Calculations on FeSi-type ruthenium monosilicide with HSE06 hybrid DFT yield a theoretical E$_{g}$^dir of 0.951 eV. Experiment gives it a band gap of 0.26 eV (electrical transport).

With r2SCAN+D4, we obtain for F1 Ga1 O1 [Pnma] a theoretical density of 5.16 g/cm^3 and an E$_{compound}$ − E$_{competing}$ phases of 28 meV atom⁻¹.

Calculations on C2 N1 Nb1 Ti2 [I4mm] with GGA-PBEsol yield a stiffness matrix element C33 of 618.3 GPa, a stiffness matrix element C44 of 182.3 GPa, an isotropically averaged Drude plasma energy of 6.029 eV, a Drude ħω_p (ab-plane component) of 6.123 eV, an intraband plasma energy for polarisation parallel to the c axis of 5.836 eV and a product of resistivity and electron mean free path, averaged over directions of 8.675 10⁻¹⁶ Ω m².

Calculations on C15 ZrZn$_{2}$ [Fd$\bar{3}$m] with GGA-PBEsol yield a D(E) averaged from about 0.2 eV below to about 0.2 eV above E$_{F}$ of 1.231 states/eV per atom, an isotropically averaged Drude plasma energy of 4.043 eV and a product of resistivity and electron mean free path, averaged over directions of 9.712 10⁻¹⁶ Ω m².

With HSE06 hybrid DFT, we obtain for the cesium iodide CsI$_{4}$ [I4/mmm] a theoretical smallest direct gap of 1.27 eV.

Calculations on the barium mercury oxide BaHgO$_{2}$ [P$\bar{6}$m2] with r2SCAN meta-GGA yield a theoretical bandgap energy of 2.8 eV.

With r2SCAN+rVV10, we obtain for the lutetium indium selenide LuInSe$_{2}$ [R$\bar{3}$m] a theoretical density of 6.91 g/cm^3, an E$_{compound}$ − E$_{competing}$ phases of 38 meV atom⁻¹ and a cohesive energy of 4.59 eV per atom.

Calculations on a (110) slab of FeCoNi$_{2}$ intermetallic [Pmmm] (4.0 Å film) with GGA-PBEsol yield a γ$_{surf}$ of 2.0 J m-2.

With PET-MAD-S 1.6+D3(BJ) (machine-learned potential), we obtain for a two-dimensional crystal of alpha-anhydrous magnesium chloride [R$\bar{3}$m] (2 layers) an energy of cleavage of 0.2 J m-2.

With GGA-PBEsol, we obtain for alpha-GeTe [R3m] a hole effective mass m$_{h}$* harmonically averaged over directions of 0.123 m_0, a Hill shear modulus of 33.27 GPa, a Young's modulus (Voigt–Reuss–Hill average) of 79.73 GPa, a stiffness matrix element C11 of 106.3 GPa and a stiffness matrix element C12 of 18.60 GPa. Experiment gives GeTe (R3m) a hole mass of 0.3 m_e (2e+20 carriers per cm³, density-of-states), a shear modulus of 20 GPa (resonant ultrasound spectroscopy at room temperature) and a Young's modulus of 58.5 GPa (rhombohedral, ceramic, 300 K, derived from ultrasonic sound velocities).

Calculations on EuPt$_{5}$ intermetallic [P6/mmm] with r2SCAN meta-GGA yield a theoretical density of 16.94 g/cm^3, a cohesive energy of 5.76 eV per atom and an electronic DOS g(E$_{F}$) of 1.10 per eV per atom.

With HSE06 hybrid DFT, we obtain for Ra2LaTaO6 [R-3] a magnetic moment per atom of 0.0 μ_B/atom.

With GGA-PBEsol, we obtain for barium triselenide [P$\bar{4}$2$_{1}$m] a hole effective mass m$_{h}$* harmonically averaged over directions of 0.725 m_0, a Hill shear modulus of 23.35 GPa, a Young's modulus (Voigt–Reuss–Hill average) of 57.59 GPa, a stiffness matrix element C11 of 58.68 GPa and a stiffness matrix element C12 of 34.24 GPa.

Calculations on lithium fluoride (+1% uniaxial strain along [001]) with PET-OMAD-S (machine-learned potential) yield a total energy per atom referenced to zero strain of 0.262 meV atom⁻¹ and a uniaxial stress (+ tensile, − compressive) of 1.044 GPa.

With GGA-PBEsol, we obtain for kotulskite (palladium monotelluride) [P6$_{3}$/mmc] (-1.5% biaxial strain in the (0001) plane) a theoretical bandgap energy of 0.0 eV. Experiment gives unstrained PdTe (NiAs type, P63/mmc) a band gap of 0 eV (a metal, no gap).

With r2SCAN meta-GGA, we obtain for Mn$_{2}$Co$_{2}$Zn intermetallic [P4$_{1}$2$_{1}$2] a formation energy of -0.1 eV per atom.

With MACE-MPA-0+D3(BJ) (machine-learned potential), we obtain for magnesium metasilicate [R$\bar{3}$c] a stiffness matrix element C44 of 41.57 GPa, a VRH Poisson's ratio of 0.272, a polycrystalline longitudinal elastic wave velocity v$_{l}$ of 7.637 km/s, a polycrystalline shear wave velocity of 4.273 km/s and a Debye temperature derived from elastic moduli of 644.8 K. Measurements on MgSiO3 (Pbca) find a Debye temperature of 732 K (single crystal, from elastic constants, mean sound speed from measured single-crystal elastic constants). Measurements on MgSiO3 (bridgmanite, Pnma) find a transverse speed of sound of 6.69 km/s. Measurements on MgSiO3 (orthorhombic) find a Poisson's ratio of 0.216 (single crystal, 298 K, Hill average from single-crystal elastic constants, Brillouin scattering). Measurements on MgSiO3 (perovskite, Pnma) find a longitudinal speed of sound of 10.94 km/s (298 K, isotropic average).

With r2SCAN+rVV10, we obtain for CsCl-type thallium monochloride a volume per atom of 27 Å3/atom. As measured, it has a volume of 29.68 Å³/atom (diffraction).

Calculations on a two-dimensional crystal of scandium trichloride [R$\bar{3}$] (3 layers) with r2SCAN+D3(BJ) yield an energy of cleavage of 0.2 J m-2.

With DFT-LDA, we obtain for rocksalt calcium monosulfide (+0.8% biaxial strain in the (001) plane) a volume per atom of 22 Å3/atom. Experiment gives unstrained CaS (Fm-3m) a volume of 23.03 Å³/atom (diffraction).

Calculations on rutile-type silicon(IV) oxide with PET-OMAD-S (machine-learned potential) yield a stiffness matrix element C44 of 236.2 GPa, a VRH Poisson's ratio of 0.208, a polycrystalline longitudinal elastic wave velocity v$_{l}$ of 11.43 km/s, a polycrystalline shear wave velocity of 6.936 km/s and a Debye temperature derived from elastic moduli of 1147 K. In the lab, SiO2 (P42/mnm) shows a C44 of 258 GPa (stishovite, Brillouin scattering), a Poisson's ratio of 0.204 (ultrasonic sound velocities), a longitudinal speed of sound of 11.92 km/s (stishovite, 300 K), a transverse speed of sound of 7.17 km/s (at room temperature, by ultrasonic measurement, on a sintered polycrystal) and a Debye temperature of 1217 K (stishovite, 298 K, from elastic constants, from room-temperature elastic moduli).

With r2SCAN meta-GGA, we obtain for the strontium magnesium oxide SrMg$_{3}$O$_{4}$ [Pm$\bar{3}$m] a bulk modulus K of 133 GPa.

Calculations on BaCaIrH5 [P4/nmm] with G0W0 with spin-orbit coupling yield a theoretical bandgap energy of 1.3 eV.

Calculations on a sheet of 1T-PtSe2 [P-3m1] (1 layer) with PBE+D3(BJ) yield an energy of cleavage of 0.7 J m-2.